Simulation summary

Crystal & Space group & Case & Functional & Remark & Result & experimental value \\
\hline
tetragonal FeGa$_2$Ir$_3$ & P4/mmm & - & PBEsol & - & cell parameter a 2.996 Å; c lattice constant 9.042 Å; mass density 15.80 g/cc; mean NN distance 2.589 Å; shortest Ir nearest-neighbour distance 2.577 Å; distance from Ir to its farthest first-shell neighbor 2.619 Å & - \\
monoclinic Al$_2$Ga$_3$N$_4$P & Cm & under biaxial strain of +2% in the (010) plane & r2SCAN & - & cell parameter a 11.08 Å; cell length b 3.255 Å; c lattice constant 8.207 Å; mass density 4.552 g/cc; mean NN distance 1.987 Å; shortest P nearest-neighbour distance 2.251 Å & - \\
rhombohedral S$_3$Ti$_2$ & R$\bar{3}$ & uniaxial strain ∥ [11$\bar{2}$0]: +1.5% & r2SCAN & - & cell parameter a 5.962 Å; c lattice constant 17.24 Å; mass density 3.573 g/cc; mean NN distance 2.451 Å; shortest S nearest-neighbour distance 2.445 Å; distance from S to its farthest first-shell neighbor 2.486 Å & unstrained S3Ti2 (phase not stated): density = 3.584 g/cm³ \\
triclinic Cs$_2$Ge$_2$Hg$_3$S$_8$ & P$\bar{1}$ & - & PBEsol & - & cell parameter a 6.584 Å; cell length b 7.797 Å; c lattice constant 9.064 Å & a = 6.612 Å (on the paper's own axes) \\
tetragonal FO$_3$ScSr$_2$ & P4/nmm & - & HSE06 & - & cell parameter a 4.046 Å; c lattice constant 12.87 Å; mass density 4.526 g/cc; mean NN distance 2.197 Å; minimum nearest-neighbour distance 1.989 Å & - \\
B3As2Sb & I-4m2 & +2% biaxial strain in the (001) plane & r2SCAN & - & cell parameter a 3.564 Å; c lattice constant 14.72 Å; mass density 5.397 g/cc; mean NN distance 2.144 Å; shortest As nearest-neighbour distance 2.123 Å; distance from As to its farthest first-shell neighbor 2.130 Å & - \\
trigonal S$_2$SeTeZn$_4$ & P3m1 & - & r2SCAN & - & cell parameter a 3.988 Å; c lattice constant 13.07 Å; mass density 4.909 g/cc; mean NN distance 2.397 Å & - \\
pyrochlore O$_7$Sc$_2$Si$_2$ & - & under biaxial strain of -3% in the (111) plane & r2SCAN & - & cell parameter a 9.183 Å; mass density 4.437 g/cc; mean NN distance 1.810 Å; shortest O nearest-neighbour distance 1.727 Å; distance from O to its farthest first-shell neighbor 2.010 Å; perpendicular strain ε$_⊥$ along the (111) normal 2.551 % & unstrained O7Sc2Si2 (Fd-3m): a = 9.287 Å (powder, X-ray diffraction); unstrained O7Sc2Si2 (pyrochlore, Fd-3m): density = 4.28 g/cm³ \\
LiH & Fm-3m & - & LDA & - & cell parameter a 3.908 Å & a = 4.08 Å (NaCl type, 298 K) \\
tetragonal Co$_3$Fe$_3$MnPt & P4mm & - & PBEsol & not the ground state & cell parameter a 3.574 Å; c lattice constant 7.278 Å & - \\
Zr3GaN2 & P63/mmc & C substituting for N, 1 in 12 & r2SCAN & - & cell parameter a 3.253 Å; c lattice constant 19.36 Å; average distance from the impurity site to the 6 nearest atoms 2.290 Å; relative change in volume per atom 0.514 % & - \\
rhombohedral Br$_6$LuNa$_3$ & R3 & - & r2SCAN & - & cell parameter a 7.291 Å; c lattice constant 19.71 Å; mass density 3.970 g/cc; mean NN distance 2.802 Å & - \\
monoclinic FeLiMgO$_3$ & C2 & Mn$_{\mathrm{Fe}}$ center, 1 of 8 replaced & r2SCAN & - & cell parameter a 5.054 Å; cell length b 8.913 Å; c lattice constant 2.951 Å; average distance from the impurity site to the 6 nearest atoms 2.017 Å; relative change in volume per atom -0.006 % & - \\
orthorhombic Al$_5$Cu$_6$Nb & Cmmm & - & r2SCAN & doubtful: the k-mesh, or the interpolation on it, may be too coarse & cell parameter a 4.015 Å; cell length b 12.23 Å; c lattice constant 6.544 Å & - \\
trigonal Ba$_3$HfO$_9$Zr$_2$ & P$\bar{3}$m1 & - & HSE06 & - & cell parameter a 5.920 Å; c lattice constant 7.251 Å; mass density 6.918 g/cc; mean NN distance 2.265 Å; shortest O nearest-neighbour distance 2.088 Å; distance from O to its farthest first-shell neighbor 2.096 Å & - \\
tetragonal Fe$_7$Ni$_6$Pt & P4/mmm & Mn$_{\mathrm{Fe}}$ center (site 1 of 4), 7.14% Mn-doped & PBEsol & - & cell parameter a 2.529 Å; c lattice constant 24.61 Å; average distance from the impurity site to the 12 nearest atoms 2.558 Å; relative change in volume per atom 0.136 % & - \\
triclinic C$_{18}$H$_{16}$N$_4$O$_2$ & P$\bar{1}$ & P = 2 GPa & r2SCAN+D3(BJ) & - & cell parameter a 5.091 Å; cell length b 6.772 Å; mass density 1.667 g/cc; mean NN distance 1.153 Å; shortest H nearest-neighbour distance 1.078 Å; distance from H to its farthest first-shell neighbor 1.092 Å & C18H16N4O2 (P-1): a = 5.416, b = 7.29, c = 10.426 Å (single crystal, 293 K, single-crystal X-ray diffraction, on the paper's own axes) \\
C14 Laves phase HfMn$_2$ & - & - & r2SCAN+D4 & - & cell parameter a 5.140 Å; c lattice constant 8.238 Å & a = 5.007, c = 8.237 Å (MgZn2 type (C14)) \\
Fe2P2O7 & C2/m & Sb substituting for P, 1 in 6 & r2SCAN & doubtful: the cells may differ in a second way, such as a distortion that only some of them made, so their differences needn't come from the stated change & cell parameter a 6.540 Å; cell length b 8.112 Å; c lattice constant 4.855 Å; relative change in volume per atom 4.127 % & - \\
monoclinic Pb$_2$SSe$_2$Sn$_2$Te & Cm & - & HSE06 & - & cell parameter a 14.61 Å; cell length b 4.330 Å; c lattice constant 7.479 Å; mass density 6.894 g/cc; mean NN distance 2.910 Å; β (conventional cell) 99.31 deg & - \\
yellow ClIn & - & - & PBE & - & cell parameter a 12.598 Å & a = 12.373 Å (β (yellow, cubic)) \\
monoclinic B$_3$Ca$_4$GdO$_{10}$ & Cm & - & vdW-DF3-opt2 & - & cell parameter a 8.064 Å; cell length b 15.998 Å; c lattice constant 3.540 Å; crystallographic angle β 101.16 deg & a = 8.105, b = 16.032, c = 3.56 Å (295 K, powder XRD, on the paper's own axes) \\
CuAu-I-type MnPt & - & - & HSEsol & - & cell parameter a 2.842 Å; c lattice constant 3.624 Å & a = 2.83, c = 3.665 Å (L1_0, primitive tetragonal cell) \\
monoclinic LiNb$_3$O$_8$ & C2/c & - & HSE06 & - & cell parameter a 9.459 Å; cell length b 11.60 Å; c lattice constant 5.014 Å; mass density 4.996 g/cc; mean NN distance 1.888 Å; β (conventional cell) 91.16 deg & - \\
cubic Ba$_2$MoO$_6$W & Fm$\bar{3}$m & P = 10 GPa & PBEsol & - & cell parameter a 7.920 Å; mass density 8.696 g/cc; mean NN distance 2.134 Å; W-site bond length averaged over the 6 nearest neighbours 1.963 Å & - \\
orthorhombic Si$_4$TaTiW$_2$ & Pmm2 & - & r2SCAN & - & cell parameter a 3.021 Å; cell length b 7.653 Å; c lattice constant 5.212 Å; mass density 9.768 g/cc; mean NN distance 2.557 Å & - \\
BaYb2CuO5 & Pnma & - & PBE & - & cell parameter a 12.132 Å; cell length b 5.634 Å; c lattice constant 7.234 Å & a = 12.065, b = 5.615, c = 7.057 Å (diffraction, on the paper's own axes) \\
NaCl-type SbU & - & Zr$_{\mathrm{U}}$ center, 1 of 16 replaced & PBEsol & - & cell parameter a 6.070 Å; average distance from the impurity site to the 6 nearest atoms 2.968 Å; relative change in volume per atom -1.028 % & - \\
rhombohedral BrHILa & R3m & P = 2 GPa & HSE06+D3 & - & cell parameter a 4.094 Å; c lattice constant 21.41 Å; mass density 5.559 g/cc; mean NN distance 2.738 Å; shortest La nearest-neighbour distance 2.364 Å; distance from La to its farthest first-shell neighbor 2.364 Å & - \\
Cu2InBS4 & I-4 & As substituting for S, 1 in 20 & r2SCAN & - & cell parameter a 5.237 Å; c lattice constant 10.28 Å; d$_{avg}$ (doped site to nearest atom) 2.068 Å; relative change in volume per atom 0.887 % & - \\
monoclinic CsInTe$_2$ & C2/c & - & optB88-vdW & - & cell parameter a 12.461 Å; cell length b 12.461 Å; c lattice constant 18.278 Å; crystallographic angle β 99.74 deg & - \\
CoB & Cmcm & - & r2SCAN & - & cell parameter a 2.840 Å; cell length b 7.123 Å; c lattice constant 3.015 Å; mass density 7.595 g/cc; mean NN distance 1.943 Å; shortest B nearest-neighbour distance 1.834 Å & CoB (Pnma): density = 7.25 g/cm³ (single crystal, 291 K, specific gravity) \\